First-principles data

trigonal sodium lithium scandium sulfide NaLiSc2S4 [P3m1, trigonal], at 8 GPa by evGW0@r2SCAN → calculated smallest direct gap 4.176 eV
orthorhombic magnesium metagermanate [Pmma, orthorhombic] by DD-RSH-CAM → calculated smallest direct gap 6.011 eV [experimental value: MgGeO3 (Pbca): optical gap 5.68 eV (polycrystal, 295 K, diffuse reflectance)]